Computed values

crystal & space group & functional & result & expt. \\
\hline
Al (aluminum) & No. 225 & RPBE & DOS within ~0.2 eV of E$_{F}$ 0.392 states/eV per atom; mean Fermi velocity ⟨v$_{F}$⟩ 14.92 10⁵ m/s; Drude ħω_p (rms average over x, y and z) 12.28 eV; direction-averaged ρλ 5.182 10⁻¹⁶ Ω m² & plasma energy = 15.1 eV (Drude plasma energy), product of resistivity and mean free path = 7.6 10⁻¹⁶ Ω m² (single crystal, by Fuchs' model, residual resistivity against thickness) \\
HfSnO$_{4}$ & No. 109 & GGA-PBEsol & harmonic mean of the directional hole effective masses 1.729 m₀; Voigt–Reuss–Hill shear modulus 94.89 GPa; Young's modulus (Voigt–Reuss–Hill average) 247.1 GPa; maximum phonon frequency at Γ (simulation cell) 776.2 cm⁻¹; energy of mixing ΔE$_{mix}$ (reference states: SnO$_{2}$ and HfO$_{2}$, both in space group P42/mnm) 30.36 meV per atom; ν (Hill average) 0.302 & - \\